Calculated properties

hybrid DFT (HSE06) run on MgSO3 (magnesium sulfite) (space group No. 148) finished: computed band gap E_g = 6.44 eV
hybrid DFT (HSE06) run on Fe1 Np1 O6 Zn1 (space group No. 163) finished: computed band gap E_g = 2.54 eV
hybrid DFT (HSE06) run on As4 Cd1 Ge2 Mg1 (space group No. 82) finished: computed band gap E_g = 1.03 eV
hybrid DFT (HSE06) run on F1 Hf1 N1 (space group No. 166) finished: computed band gap E_g = 3.63 eV
G0W0 with spin-orbit coupling run on Ag1 Cd1 Ga1 Te3 (space group No. 20) finished: computed band gap E_g = 1.12 eV
hybrid DFT (HSE06) run on (Sc0.104Lu0.896)2O3 (space group No. 206), disordered solid solution finished: computed band gap E_g = 5.45 eV
an optimally tuned hybrid with spin-orbit coupling run on Ag1 Ga1 S5 Zn3 (space group No. 1) finished: computed band gap E_g = 3.44 eV
hybrid DFT (HSE06) run on SnSbAsO6 (space group P312) finished: computed band gap E_g = 2.66 eV
hybrid DFT (HSE06) run on CrTiO4 (space group P21/c) finished: computed band gap E_g = 1.09 eV
hybrid DFT (HSE06) run on Li2SeBr6 (space group P-31m) finished: computed band gap E_g = 2.98 eV
hybrid DFT (HSE06) run on Na2CdSnCl6 (space group R3) finished: computed band gap E_g = 3.68 eV
DFT (PBEsol) run on Ba1 Ca1 Ga2 Pt2 (space group No. 164), (11-20) slab, slab thickness = 8.8 Å finished: computed band gap E_g = 0.00 eV
hybrid DFT (HSE06) run on RbK2TbV2O8 (space group P-3m1) (remark: 4f levels left out) finished: computed band gap E_g = 4.98 eV
HSEsol run on Ge3 Mo2 Si5 W2 (space group No. 99) finished: computed band gap E_g = 0.00 eV
hybrid DFT (HSE06) run on Br6 In2 K3 Rb1 (space group No. 12) finished: computed band gap E_g = 3.81 eV
hybrid DFT (HSE06) run on InAl3Ga2N6 (space group Cm), +3% biaxial strain in the (001) plane, other dimensions held finished: computed band gap E_g = 3.21 eV
HISS run on Ba2 O15 P5 Rb1 (space group No. 7), based on the r2SCAN crystal structure finished: computed band gap E_g = 8.14 eV
hybrid DFT (HSE06) run on As1 Cl6 Hg1 Li1 (space group No. 5) finished: computed band gap E_g = 3.35 eV
hybrid DFT (HSE06) run on Ba1 Cl9 Mg2 Rb3 (space group No. 164) finished: computed band gap E_g = 5.96 eV
hybrid DFT (HSE06) run on Ag3 Cr1 F6 (space group No. 167) finished: computed band gap E_g = 3.55 eV
hybrid DFT (HSE06) run on Be4 O7 W1 (space group No. 216) finished: computed band gap E_g = 4.06 eV
DFT (r2SCAN) run on Fe1 Ta5 (space group No. 12) finished: computed band gap E_g = 0.00 eV
hybrid DFT (HSE06) run on ZrTa2Te6 (space group C2/m) finished: computed band gap E_g = 0.00 eV
DFT (r2SCAN) run on columbite-type tin dioxide finished: computed band gap E_g = 2.07 eV; vs measured: SnO2 (Pbcn): band gap 3.74 eV (film, optical transmission)